Computed values

AgAlTe₂ (P4̄m2) by r²SCAN => calculated least direct gap 1.07 eV [experimental value: AgAlTe2 (chalcopyrite, I-42d): band gap = 2.35 eV]
Sr₂MgH₆ (Fm3̄m) by r2SCANh => formation energy -0.50 eV/atom
Cd3SiO5 (P-43m) by a calculation of effective masses (r2SCAN on HSE06's structure, without spin-orbit coupling) => mean hole mass 1.53 mₑ, density-of-states mass of the electrons 0.24 mₑ, electron mass in the lightest direction 0.24 mₑ, electron mass in the heaviest direction 0.24 mₑ, electrons' distance to the next band at their edge 5.00 eV, density-of-states mass of the holes 5.02 mₑ
Ti2AlC MAX phase (P63/mmc), at 10 GPa by PBEsol => change in volume -5.857 %
Al (Fm3̄m) by r²SCAN => density of states within about 0.2 eV of the Fermi level 0.367 states/eV per atom, mean Fermi velocity 14.91 10⁵ m/s, elastic constant C11 139.7 GPa, elastic constant C12 69.03 GPa, elastic constant C44 44.31 GPa, Drude plasma energy (mean over directions) 12.40 eV [experimental value: C11 = 108 GPa (fcc, single crystal, 298 K), C12 = 61 GPa (face-centred cubic, literature experiment), C44 = 28.4 GPa (fcc, single crystal, 298 K), plasma energy = 15 eV]
Ti2AlB2 (P-6m2) by r2SCAN+rVV10 => volume 11.9 Å³/atom
Mo₅B₂P (I4/mcm) by PBE => density 8.85 g/cm³, energy above competing phases 6 meV/atom, cohesive energy 6.37 eV/atom, states at Fermi level 0.66 per eV per atom
Cs₂InCrI₆ (Fm3̄m) by r²SCAN => volume 42.8 Å³/atom
Sr2SbI (P63/mmc) by DD-r2SCANH with spin-orbit coupling => calculated band gap 2.12 eV
Ni₃Fe, slab model of the (111) surface, thickness ~8 Å, Pt replacing the outermost Ni atoms by r²SCAN => calculated band gap 0.00 eV
altaite (PbTe) by PBEsol => volume 33.2 Å³/atom [experimental value: volume = 33.36 Å³/atom (120 K, diffraction)]
TlAgPbTe₂ (R3̄m) by HSE06 => calculated least direct gap 1.12 eV
Li₂CoCl₄ (Cmmm) by r2SCAN+U+rVV10 => largest atomic moment 2.67 μB, magnetisation 0.00 T, lead of parallel spins over the best other order -2 meV per magnetic atom [experimental value: ordered moment = 2.1 μB (for Co, 1.5 K, zero-field neutron powder diffraction), saturation moment per atom = 0.34 μB (powder, in a saturating field, 2.5 K, SQUID magnetisation at 70 kOe)]
PbFe₄SbO₈ (P1) by r²SCAN => density 6.03 g/cm³, energy above competing phases 222 meV/atom, cohesive energy 4.67 eV/atom
Gd₂ReRu₃ (P6₃/mmc) by r²SCAN => shear modulus 35.9 GPa, Young's modulus 101 GPa
Ta₂WCN₂ (Pm) by r²SCAN => formation energy -0.75 eV/atom